DFT results

According to r2SCAN + spin-orbit coupling, Au1 Ni1 Pd4 in Pmmm, orthorhombic has an orbital moment of Ni for c-axis magnetisation of 0.071 μ_B, an orbital moment of Au for c-axis magnetisation of 0.014 μ_B, a Ni orbital magnetic moment (spin quantization axis along b) of 0.076 μ_B and an Au orbital magnetic moment (spin quantization axis along b) of 0.019 μ_B.

According to r2SCAN, Mn2 Ni3 P1 in R-3m, rhombohedral has a theoretical band gap of 0.00 eV.

At the r2SCAN+rVV10 with HSE06 band edges level, a v_{P} center in Mg2 P2 Se6 in R-3, rhombohedral (at the allowed chemical potentials that minimize its formation energy) shows a defect formation energy at mid-gap of 2.01 eV.

At the r2SCAN+rVV10 level, La2GeI2 (0001) [R-3m] on a CdTe (111)A [F-43m] substrate, coincidence cell 2 shows a work of separation W_sep of 0.244 J/m², a closest atomic contact across the interface of 3.46 Å and an interface dipole potential step ΔV of -0.376 eV.

According to r2SCAN+rVV10, romarchite (SnO) has a centroid of the phonon DOS of 251 cm^-1, a Debye temperature from the mean lattice vibrational frequency of 481 K, a largest gap in the phonon spectrum of 0 cm^-1, a vibrational zero-point energy of 46.6 meV per atom and a specific heat c_v at 298 K of 0.319 J/g·K. When SnO (P4/nmm) is measured, the Debye temperature is 335 K (polycrystal, from elastic constants, ultrasonic pulse-echo speeds of sound).

At the r2SCAN level, CuGaSeS in Cc (remark: signs depend on the cell's orientation) shows an electronic contribution to the electro-optic coefficient r51 of 1.98 pm/V, an electronic contribution to the electro-optic coefficient r13 of 1.97 pm/V, an electronic contribution to the electro-optic coefficient r42 of -1.81 pm/V, an electronic contribution to the electro-optic coefficient r23 of -1.80 pm/V, an electronic contribution to the electro-optic coefficient r53 of 0.87 pm/V and an electronic contribution to the electro-optic coefficient r31 of 0.84 pm/V.

At the PBE0 level, Al_{B}–Al_{B} in hexagonal BN (remark: Al_B–Al_B(0) has rearranged away from the named sites) shows a (1+/0) level relative to the valence band maximum of 0.65 eV.

At the r2SCAN level, Ag1 Au2 Ge1 in Fm-3m, cubic shows a n(Ge 4p) per atom summed over filled states of 2.9 and an occupied Ge 4p band center relative to the Fermi level of -4.10 eV.

According to r2SCAN + spin-orbit coupling, hole-type charge carriers in Dion–Jacobson CsBa2Nb3O10 has a S (600 K, doping 1e+18 cm⁻³) of 718 μV/K, a S (600 K, doping 1e+19 cm⁻³) of 520 μV/K, a S (600 K, doping 1e+20 cm⁻³) of 325 μV/K and a S (600 K, doping 1e+21 cm⁻³) of 154 μV/K.

At the r2SCAN+rVV10 with HSE06 band edges level, interstitial As in LiBaAs in P-6m2 (in the growth that favours it most) shows a defect formation energy at mid-gap of 1.91 eV.

According to PBEsol, Cr2 Hf1 Mo6 Zr3 in R3m, rhombohedral has a polycrystalline longitudinal sound velocity of 5.555 km s⁻¹, an isotropic aggregate V_S of 2.597 km s⁻¹ and an elastic Debye temperature θ_D of 339.0 K.

At the r2SCAN level, Cu2 P2 Ti1 in P-3m1, trigonal shows a bulk resistivity times mean free path along the axis where the product is largest of 48.4 ×10⁻¹⁶ Ω m².